Benchmark for α-LiIO3

Volume: calculated: DFT-r2SCAN 13.36 Å³/atom; DFT-PBEsol 12.8 Å³/atom; optB88-vdW 13.31 Å³/atom; MACE-MPA-0+D3(BJ) (machine-learned potential) 12.94 Å³/atom; BLYP 14.93 Å³/atom; r2SCAN+D3 12.97 Å³/atom; DFT-PBE 13.94 Å³/atom; DFT-HSE06 13.6 Å³/atom; SCAN+rVV10 12.71 Å³/atom; PET-OMat-S+D3(BJ) (machine-learned potential) 12.93 Å³/atom; DFT (LDA) 12.08 Å³/atom; PBE0 13.55 Å³/atom; r2SCAN+U 13.36 Å³/atom; PET-OMAD-S (machine-learned potential) 12.63 Å³/atom | expt.: 13.44 Å³/atom (diffraction)
Poisson's ratio: calculated: DFT-r2SCAN 0.23; DFT-PBEsol 0.214; PET-OMAD-S (machine-learned potential) 0.19 | expt.: 0.23; 0.232 (hexagonal, 293 K, Hill average from single-crystal elastic constants, ultrasonic pulse)
Highest zone-center phonon (calculated without LO-TO splitting): calculated: PET-OMAD-S+D3(BJ) (machine-learned potential) 729.2 cm⁻¹; DFT-PBE 767.7 cm⁻¹; DFT-r2SCAN 815.7 cm⁻¹; PET-OMAD-S (machine-learned potential) 730.7 cm⁻¹; DFT-PBEsol 777.3 cm⁻¹ | expt.: 848 cm⁻¹ (single crystal, E1 polar mode, Raman)
Heat capacity at 300 K: calculated: PET-OMAD-S (machine-learned potential) 101.5 J/(K mol LiIO3); DFT-PBEsol 100.3 J/(K mol LiIO3) | expt.: 106 J/(mol K) (heat capacity, hexagonal)
Electronic dielectric constant: calculated: HSE06+D3 3.44; PBE+D2 3.625; DFT-r2SCAN 3.43; DFT-HSE06 3.17; RPBE 3.07; HSEsol 3.41; r2SCAN0 3.13; PBE+D3 3.95; DFT-PBEsol 4.08; r2SCAN, on the r2SCAN+rVV10 structure 3.58; DFT (LDA) 4.35; DFT-PBE 3.639; revPBE 3.18; PBE0 3.16 | expt.: 3.61 (in the basal plane, measured optical dielectric tensor); 3.06 (along c, measured optical dielectric tensor)
Lattice thermal conductivity at 300 K: calculated: Boltzmann equation in the hybrid HSE06, by the Boltzmann equation in HSE06 1.77 W/(m K); PET-MAD-S 1.6+D3(BJ) (machine-learned potential) 2.895 W/(m K); DFT-PBEsol 2.461 W/(m K); Boltzmann equation in r2SCAN+U 2.28 W/(m K); PET-OMAD-S+D3(BJ) (machine-learned potential) 3.542 W/(m K); DFT-r2SCAN 2.239 W/(m K) | expt.: 0.65 W/(m K) (thermal conductivity, along c, 300 K)